Calculated properties

Ni3Sn (space group Pmmn)
functional: PBEsol+DMFT
calculated band gap: 0.0 eV
experimental value: Ni3Sn (P63/mmc): band gap 0 eV (a metal, no gap)

BeAg2SnTe4 (space group I-4)
functional: optB86b-vdW
calculated band gap: 0.3 eV

Cd2SbAt (space group I-42d)
functional: HSE
calculated band gap: 1.0 eV

Ir5Ge (space group C2/m)
functional: GGA-PBEsol
calculated band gap: 0.0 eV